First-principles data

Calculations on La3Ag3Au2 (space group P-62m, No. 189) with DFT-r2SCAN yield a states at the Fermi level of 0.76 per eV per atom.

Calculations on Fr3MnF6 (space group I4/mmm, No. 139) with r2SCAN+U yield a magnetisation of 0.21 T.

With r2SCAN+D3(BJ)-ATM, we obtain for BeZnSe2 (space group Cm, No. 8) a mean electronic relative permittivity of 5.986 and a long-wavelength refractive index (mean over directions) of 2.447.

Calculations on FrNpSe2 (space group P6_3/mmc, No. 194) with r2SCAN+rVV10 yield a nearest neighbours (Np–Se) of 2.97 Å and a nearest neighbours (Fr–Se) of 3.66 Å.

Calculations on La2MgHfO6 (space group R-3) with r2SCAN shifted to the HSE06 gap yield an onset of direct absorption at 1 per μm of 6.36 eV, a calculated onset above band gap of 0.09 eV, an onset of direct absorption at 10 per μm of 6.60 eV, a direct absorption at 589 nm of 0.00 per μm and an efficiency of an ideal solar cell 0.5 μm thick by direct absorption of 0.0 %.

With DFT-HSE06, we obtain for In2Se5(0 1 0) (space group Cc, No. 9) (Se termination above Se and Se, from the bulk band edges) a surface electron affinity of 3.83 eV.

Calculations on HfCrGe2 (space group Pbam, No. 55) with DFT-r2SCAN yield a net magnetic moment of 0.00 μB/atom.

Calculations on Sc2Co5GaSi2 (space group P4/mbm) with DFT-r2SCAN yield a states at the Fermi level of 0.43 per eV per atom.

Calculations on Cs2AcNpSe4 (space group P2/m, No. 10) with r2SCAN+rVV10 yield a site moments (Np) of 3.76 μB.

Calculations on RbNaB2Br8 (space group R-3, No. 148) with r2SCAN + spin-orbit coupling yield a valence spin splitting of 0.00 meV, a valence spin splitting coefficient α of 0.00 eV Å, a conduction spin splitting of 0.00 meV and a conduction spin splitting coefficient α of 0.00 eV Å.

Calculations on O vacancy in BiAuO3 (space group Pnma) (site 8d at 0.12 0.55 0.69) with r2SCAN+rVV10 with HSE06 band edges (remark: further charges may be stable) yield an emission width at 300 K (electron capture at charge +1) of 0.44 eV.

In experiments on SrCuF4 (I4/mcm), the volume is 14.16 Å³/atom (diffraction). Calculations on SrCuF4 (space group I41/a) with r2SCAN+U yield a volume of 14.4 Å³/atom.